Helium (He)
Electron affinity: no stable anion

Vanadium (V)
Electron affinity: 51 kJ/mol

Lanthanum (La)
Electron affinity: 54 kJ/mol

Platinum (Pt)
Electron affinity: 205 kJ/mol